Simulation summary

[r²SCAN+rVV10] Br1 S1 V1 (space group P2₁/m, no. 11): average volume per atom = 22 Å³ per atom
[PET-OMat-S+D3(BJ) (machine-learned potential)] C₁₆H₁₀HgN₄O₂ (space group P1̄, no. 2), at a pressure of 2 GPa: average volume per atom = 9 Å³ per atom; vs measured: C16H10HgN4O2 (P-1) at ambient pressure: volume = 10.44 Å³/atom (85 K, diffraction)
[r2SCAN] Fe1 Ga3 Sc8 (space group P6₃mc, no. 186): average volume per atom = 20 Å³ per atom
[HSE06+D3] zinc nitrate (space group R3̄, no. 148): average volume per atom = 11 Å³ per atom